Compound  Space group  Case  Functional  Remark  Result  measured
La4GeBiSe2  P2/m  -  r2SCAN+rVV10  -  bulk modulus K 63 GPa  -
FeNi₁₂Sn₃  P4/mmm, tetragonal  -  r2SCAN meta-GGA  -  saturation magnetisation μ_0M_s 0.37 T; P(EF) -33 %  -
Sc₆Se₅  C2/m, monoclinic  -  r2SCAN meta-GGA  -  product of resistivity and electron mean free path along the least favourable axis 29.2 ×10⁻¹⁶ Ω m²  -
NbFe  Pm3̄m, cubic  -  DFT (PBEsol)  -  volume 13.9 Å3/atom  -
TiAl3 on 4H-SiC(0001)  -  -  r2SCAN with HSE06 band edges  this method failed its lab check  n-type Schottky barrier height 1.52 eV; p-type Schottky barrier height 1.62 eV  -
Cu₂FeF₆  P2₁/c, monoclinic  -  r2SCAN+U  -  volume 11.7 Å3/atom  -
Sc₃HfN₄  Cmmm, orthorhombic  -  r2SCAN meta-GGA  -  minimum hafnium–nitrogen bond distance d_min 2.22 angstrom; minimum scandium–nitrogen bond distance d_min 2.25 angstrom  -
Sc₄PdCu₂Zn  R3̄m, rhombohedral  -  r2SCAN meta-GGA  metallic, and in good metals electrons carry most of the heat  Pugh's ratio B/G 2.17; longitudinal sound velocity 5.27 km s⁻¹; transverse acoustic velocity 2.82 km s⁻¹; Debye velocity 3.15 km s⁻¹; Debye temperature (ΘD) 360 K; amorphous limit of the lattice thermal conductivity 0.90 W/(m K)  -
Cu₂CdIn₂Se₅  P1, triclinic  Cd_Cu (q = 0) (site 1 of 2), calculated in a cell of 30 atoms  HSE06 hybrid DFT  -  computed largest spacing between adjacent energy levels near the Fermi level 0.637 eV; computed energy gap between occupied and unoccupied states 0.000 eV  -
CaBi₄Cu₃O₁₂  Im3̄, cubic  -  r2SCAN meta-GGA  -  size of the spin moment per copper atom with spin-orbit interaction included 0.51 μ_B  -
ZrSi3Ge4  R3m  -  r2SCAN meta-GGA  without LO-TO splitting  top zone-centre optical mode 394 1/cm  -
orthorhombic distrontium germanide  -  -  G₀W₀@r2SCAN  -  G₀W₀ valence-band complexity factor 4.0; hole mass mh at the G_0W_0 level (min. over directions) 0.23 m₀; G₀W₀ quasiparticle hole mass in the direction of largest mass 3.12 m₀; assured hole complexity factor (G0W0) 4.0; assured m*_DOS,h (G₀W₀) 1.38 m₀  -
Y₄Sb₃Se  Cmmm, orthorhombic  -  r2SCAN+rVV10  -  shear modulus G 44.0 GPa; E-modulus 109 GPa; Poisson's ratio ν 0.24; mass per unit volume 5.90 g/cm³; bulk modulus B 69.4 GPa; universal anisotropy 0.99  -
La₂AuSn₃  Fmmm, orthorhombic  -  r2SCAN meta-GGA  -  tin 5s occupation number per atom 1.3; occupied Sn 5s band center relative to the Fermi level -8.01 eV; tin 5p occupation number per atom 2.8; occupied Sn 5p band center relative to the Fermi level -2.91 eV  -
RuAlSi  P-1  -  r2SCAN meta-GGA  -  abs(CQ) for Al 5.76 MHz; frequency of the uppermost Al NQR line 1.56 MHz; Si-site Vzz 2.35 ×10²¹ V/m²; asymmetry parameter of the electric field gradient at Si 0.97  -
V4FeGe3  I4/mcm  -  MACE-MPA-0 (machine-learned potential)  -  lowest zone-centre optic mode frequency (negative when imaginary) 63.81 1/cm  -
BaMg₂Ag₂Sn₂  R3̄m, rhombohedral  119Sn Mössbauer spectroscopy  r2SCAN meta-GGA  -  tin isomer shift referenced to SnO₂ or CaSnO₃ 1.91 mm/s; tin quadrupole splitting Δ 0.19 mm/s; Sn-site Vzz -2.32 ×10²¹ V/m²; asymmetry parameter of the electric field gradient at Sn 0.00  -
InSe (0001) [P6̄m2]/Ga₂Te₅ (100)  -  -  r2SCAN+rVV10  -  W_sep 0.18 J/m2; shortest interatomic distance across the interface 3.64 angstrom; interface dipole (ID) 0.05 eV  -
KBeMnSe₃  Cmcm, orthorhombic  -  r2SCAN meta-GGA  -  DOS at EF 0.26 per eV per atom  -
Rb₃PbCe₂S₆  C2/m, monoclinic  -  HSE06 hybrid DFT  -  computed minimum direct band gap 0.27 eV  -
CoPt  R-3m  -  r2SCAN meta-GGA  -  cobalt site moment 2.10 μ_B; platinum site moment 0.25 μ_B  CoPt (P4/mmm): ordered moment 1.7 μB (powder, for Co, neutron diffraction), ordered moment 0.25 μB (powder, for Pt, neutron diffraction)
NaSO₄  P1̄, triclinic  -  HSE06 hybrid DFT  -  ΔHf -1.53 eV atom⁻¹  -
Ti₆InC  R3̄, rhombohedral  -  r2SCAN meta-GGA  -  saturation magnetisation μ_0M_s 0.072 T; P(EF) 7 %  -
Co₃Ga  Pmmn, orthorhombic  -  r2SCAN meta-GGA  -  C11 335 GPa; C12 116 GPa; C13 116 GPa; C22 335 GPa; C23 160 GPa; C33 275 GPa  -
Ti6NbAl5  P2/m  at 4 GPa  EV93  -  N(E) within ~0.4 eV of EF 0.798 states/eV per atom  -
ZrPdIn₅  P4/mmm, tetragonal  Ni_Pd, Ni doping level: 25%  HSE06 hybrid DFT  -  N(E) within ~0.4 eV of EF 0.390 states/eV per atom  -
Fe₆Ga  R3̄m, rhombohedral  -  r2SCAN meta-GGA  -  degree of cancellation of the positive thermal expansivity contribution by negative-γ phonon modes at T = 300 K (r2SCAN meta-GGA) 0.00 %; mean linear thermal expansion coefficient at 300 K within the full quasi-harmonic approximation (r2SCAN) 13.1 ppm/°C; Young's modulus × (r2SCAN average linear CTE at 300 K)² 28.3 J/(m³ K²)  -
Y₂Ir₃Ge  P6₃/mmc, hexagonal  -  r2SCAN meta-GGA  -  yttrium 4d occupation number per atom 2.1; occupied Y 4d band center relative to the Fermi level -2.74 eV; iridium 5d occupation number per atom 8.0; occupied Ir 5d band center relative to the Fermi level -2.81 eV; germanium 4s occupation number per atom 1.3; occupied Ge 4s band center relative to the Fermi level -9.73 eV  -
PbMn3Br8  R-3m  -  r2SCAN+U+rVV10  -  electron DOS effective mass 6.5 m₀; CB effective density of states at 300 K 4.1e+20 cm⁻³; energy of the next same-spin conduction band above the lowest conduction band 0.00 eV; hole effective mass 2.2 m₀; mdh* 6.0 m₀; NV (300 K) 3.6e+20 cm⁻³  -
Cd3ZnSTe3  R3m  -  r2SCAN+D4  -  volume 30.6 Å3/atom  -
C8H6Br2HgN4  P21/c  holes  HSE06 + SOC  -  S at carrier concentration 1e+18 cm⁻³ and T = 900 K 709 uV/K; S at carrier concentration 1e+19 cm⁻³ and T = 900 K 511 uV/K; S at carrier concentration 1e+20 cm⁻³ and T = 900 K 314 uV/K; S at carrier concentration 1e+21 cm⁻³ and T = 900 K 129 uV/K  -
Al3BC3  Imm2  (010) surface  r2SCAN meta-GGA  perhaps lowered by a distortion  surface energy σ 1.43 J/m2  -